DFT results

| Compound | Space group | experiment | Functional | Result |
|---|---|---|---|---|
| SrY3Rh8 | R3m, #160 | - | r2SCAN | R(450 nm) 57 %; R(550 nm) 59 %; R(633 nm) 72 %; R(650 nm) 73 % |
| wurtzite ZnTe | P6_3mc, #186 | ZnTe (P63mc): band gap 2.3 eV (nanostructure, micro-photoluminescence of single nanowires at room temperature) | HSE06 | theoretical min. direct gap 2.35 eV |